Computed values

At the SevenNet-l3i5 (machine-learned potential) level, NaRhF6 (space group R-3) (-0.5% biaxial strain in the (0001) plane) shows a mean atomic volume of 15.5 Å³ per atom.
Experimentally, PbBaO3 (C2/m) has a volume of 15.47 Å³/atom (diffraction). At the GGA-PBEsol level, PbBaO3 (space group C2/m) shows a mean atomic volume of 17.6 Å³ per atom.
According to r²SCAN, SrRbSi2NH6F22 (space group P1) has a mean atomic volume of 12.9 Å³ per atom.
According to r²SCAN, Ca5AgAu2 (space group I4/mcm) has a mean atomic volume of 28.6 Å³ per atom.
Experimentally, unstrained GaN (P63mc) has a volume of 11.52 Å³/atom (diffraction). At the CAM-B3LYP level, zinc-blende GaN (space group F-43m) (+0.8% uniaxial strain along [110]) shows a mean atomic volume of 11.4 Å³ per atom.
At the r²SCAN level, ZnY3C (space group Pm-3m) shows a mean atomic volume of 23.3 Å³ per atom.
According to r²SCAN, Au2Pd6Nb (space group P42/mnm) has a mean atomic volume of 15.6 Å³ per atom.
Experiment gives (NH4)2Ni(H2P2O7)2·2H2O (P-1) a volume of 9.62 Å³/atom (301 K, diffraction). At the r2SCAN+U+rVV10 level, (NH4)2Ni(H2P2O7)2·2H2O (space group P-1) shows a mean atomic volume of 9.0 Å³ per atom.
According to r2SCAN+D3(BJ), C12H18Cd2Cl4N6Te2 (space group P-1) has a mean atomic volume of 12.8 Å³ per atom.
At the HSEsol level, Cd8Mg27PoTe36 (space group Pm) shows a mean atomic volume of 33.5 Å³ per atom.
At the HSE level, GaPd3Ca2 (space group R-3m) shows a mean atomic volume of 19.0 Å³ per atom.
According to r²SCAN, GdHPo (space group P-6m2) has a mean atomic volume of 21.4 Å³ per atom.
At the GGA-PBEsol level, PbInSb (space group R3m) shows a mean atomic volume of 30.5 Å³ per atom.
At the HSE06+D3(BJ) level, MgAcGeBr (space group R-3m) (at 1 GPa) shows a mean atomic volume of 28.6 Å³ per atom.
In the lab, Mg6Cu16Si7 (Fm-3m) shows a volume of 13.63 Å³/atom (diffraction). At the r²SCAN level, Mg6Cu16Si7 (space group Fm-3m) shows a mean atomic volume of 13.4 Å³ per atom.
At the r²SCAN level, ScAgSe2 (space group Fd-3m) shows a mean atomic volume of 22.0 Å³ per atom.
According to r²SCAN, ZnRu5Sc2Si2 (space group P4/mbm) has a mean atomic volume of 14.8 Å³ per atom.
According to HSE, Al3In2P3Sb2 (space group R3m) has a mean atomic volume of 25.8 Å³ per atom.
According to r2SCAN+rVV10, PuCeRb2S4 (space group P2/m) has a mean atomic volume of 29.0 Å³ per atom.
According to DFT-LDA, InAgSb (space group Ima2) has a mean atomic volume of 22.4 Å³ per atom.
In the lab, Rh2CuO4 (I41/amd) shows a volume of 10.76 Å³/atom (295 K, diffraction). According to r2SCAN+U, Rh2CuO4 (space group I41/amd) has a mean atomic volume of 10.9 Å³ per atom.
At the GGA-PBEsol level, Sc2HgSe2Te2 (space group C2) (+3% biaxial strain in the (001) plane) shows a mean atomic volume of 32.7 Å³ per atom.
At the r²SCAN level, Ni12Pr2As7 (space group P-6) shows a mean atomic volume of 14.0 Å³ per atom.
At the r2SCAN+rVV10 level, In7As5S3 (space group Cm) shows a mean atomic volume of 27.4 Å³ per atom.
According to r2SCAN+rVV10, Ag3VS4 (space group P-43n) has a mean atomic volume of 20.6 Å³ per atom.
At the GGA-PBEsol level, In2K2IBr5 (space group P1) shows a mean atomic volume of 36.4 Å³ per atom.
According to r²SCAN, Mo2NiP (space group C2/m) has a mean atomic volume of 13.0 Å³ per atom.
At the r²SCAN level, Nb3Re (space group Pm-3n) shows a mean atomic volume of 17.3 Å³ per atom.
According to r²SCAN, WC-type RuB has a mean atomic volume of 10.1 Å³ per atom.
At the r²SCAN level, Am3AlS6 (space group Cmc21) shows a mean atomic volume of 24.1 Å³ per atom.
Measurements on FeLiPO4 (Pnma) find a volume of 10.41 Å³/atom (293 K, diffraction). At the r2SCAN+U level, olivine FeLiPO4 shows a mean atomic volume of 10.4 Å³ per atom.
According to r²SCAN, Au3Rb7O2 (space group I4/mmm) has a mean atomic volume of 35.4 Å³ per atom.